Computed values

Formula & Symmetry & System & Functional & Result & experiment \\
\hline
MgIn2SiP4 & Pmn21 & - & r²SCAN & magnetic moment 0.0 μB/atom & - \\
rhombohedral Pb$_{2}$NH & R$\bar{3}$m & - & vdW-DF2 & calculated band gap 0.0 eV & - \\
orthorhombic Ac$_{4}$BiSb$_{3}$O$_{4}$ & Pmm2 & - & r2SCAN+rVV10 & magnetic moment 0.0 μB/atom & - \\
GeO2 & I41/amd & no spin & r2SCAN+U & density 5.60 g/cm³ & GeO2 (phase not stated): density = 4.25 g/cm³ \\
rhombohedral KMn$_{4}$As$_{3}$ & R$\bar{3}$m & - & r2SCAN+rVV10, averaged at 300 K & mean hole mass 0.65 mₑ & - \\
tetragonal InLiO & P4/mmm & +1.5% biaxial strain in (001), no Poisson relaxation & GGA-PBEsol & calculated band gap 0.0 eV & - \\
triclinic gadolinium borate & P$\bar{1}$ & - & r²SCAN & shear modulus 46 GPa; Young's modulus 120 GPa & - \\
orthorhombic Ta$_{2}$CSi & Pmm2 & - & GGA-PBEsol & calculated band gap 0.0 eV & - \\
KNi4Be2As2 & I4/mmm & - & r²SCAN & magnetic moment 0.0 μB/atom & - \\
monoclinic SnPbGe$_{3}$SiN$_{8}$ & Pm & - & HSE06@PBE & calculated band gap 1.7 eV & - \\
tetragonal NaPd$_{2}$In & I4/mmm & - & phonons alone in PBEsol, at 300 K & mean free path of electrons at 300 K 29.8 nm & - \\
CsGaTe2 & C2 & - & GGA-PBE & magnetic moment 0.0 μB/atom & - \\
orthorhombic MnRuOs & Amm2 & double counting: fixed, kelvin: 600 & PBEsol+DMFT at 600 K with a fixed double counting, paramagnetic & paramagnet's gap by DMFT 0.0 eV; mass enhancement by DMFT 1.7; electronic heat capacity coefficient γ by DMFT, per formula unit 13.0 mJ/(mol K²); paramagnet's largest lasting local moment along one axis by DMFT 1.0 μB; largest instantaneous local moment along one axis by DMFT 2.40 μB & - \\
Ca2AgPCl2 & P63/mmc & - & r2SCAN+rVV10 & formation energy -1.8 eV/atom & - \\
rhombohedral C$_{3}$N & R$\bar{3}$m & - & HSE & calculated band gap 0.2 eV & - \\
NaInF4 & I41/amd & - & r²SCAN & volume 12 Å³/atom & - \\
tetragonal IrCuGe$_{4}$ & I4/mcm & - & r²SCAN & shear modulus 45 GPa; Young's modulus 116 GPa & - \\
trigonal CaGaGeH & P3m1 & - & GGA-PBE & volume 18 Å³/atom & volume = 17.90 Å³/atom (diffraction) \\
C49 HfSi2 & Cmcm & Ge substituting for Si (next to 4 Hf and 4 Si), 12.5% Ge & PBE+rVV10L & density of states within about 0.4 eV of the Fermi level 0.259 states/eV per atom & - \\
antifluorite Mg2Ge & Fm-3m & at 3 GPa & PET-OMAD-S (machine-learned potential) & longitudinal speed of sound in a polycrystal 5.763 km/s; transverse speed of sound in a polycrystal 3.424 km/s; elastic Debye temperature 413.8 K & Mg2Ge (Fm-3m) at ambient pressure: Debye temperature = 492 K (single crystal, from elastic constants) \\
stannite CZTSe & - & - & MACE-MPA-0 (machine-learned potential) & formation energy -0.4 eV/atom & Cu2ZnSnSe4 (I-4): formation enthalpy = -391.91 kJ/mol (298 K, calorimetry from elements) \\
WMo$_{2}$S$_{6}$ & - & 2D sheet, isotropic in-plane strain of +1.2% & GGA-PBE & hole mass (harmonic mean over directions) 3.069 m_e; energy relative to the unstrained cell 3.953 meV/atom; mean in-plane stress, positive in tension 1.914 N/m & - \\
CdCl2-type CdBr2 & R-3m & +4.5% uniaxial strain along [11-20] & DFT-LDA & electron effective mass 0.23 m_e & - \\
defect chalcopyrite mercury thiogallate & - & - & DFT-LDA & calculated band gap 1.6 eV & band gap = 2.84 eV (single crystal, photoelectric measurements) \\
tetragonal Rb$_{2}$LiTeBr & P4/nmm & - & r²SCAN & volume 37 Å³/atom & - \\
CrRe3B2 & Fmm2 & - & r²SCAN & density 15.85 g/cm³; energy above competing phases 41 meV/atom; cohesive energy 6.67 eV/atom; states at Fermi level 0.50 per eV per atom & - \\
orthorhombic sodium orthoniobate & Pmn2$_{1}$ & - & r²SCAN & bulk modulus 45 GPa & - \\
tetragonal barium orthoplumbate & I4/mmm & - & HSE06+D3 & calculated least direct gap 3.47 eV; density 7.61 g/cm³; energy above competing phases -19 meV/atom & density = 7.34 g/cm³ (tetragonal) \\
tetragonal RbCuMgSe$_{2}$ & I$\bar{4}$m2 & temperature: 300, carriers: holes, doping: 19 & derived from HSE06 and from r2SCAN's bands with HSE06's correction to the gap (with spin-orbit coupling) & calculated band gap with spin-orbit coupling 2.42 eV & - \\
BaSnF4 & P4/nmm & - & rev-vdW-DF2 & magnetic moment 0.0 μB/atom & - \\
monoclinic Mn$_{5}$WTe$_{8}$ & C2 & - & r2SCAN+rVV10 & density 5.55 g/cm³; energy above competing phases 248 meV/atom; cohesive energy 3.45 eV/atom; states at Fermi level 0.23 per eV per atom & - \\
monoclinic Ba$_{2}$Mg$_{4}$SbAs$_{3}$ & Cm & - & PET-OMAD-S (machine-learned potential) & bulk modulus 43 GPa & - \\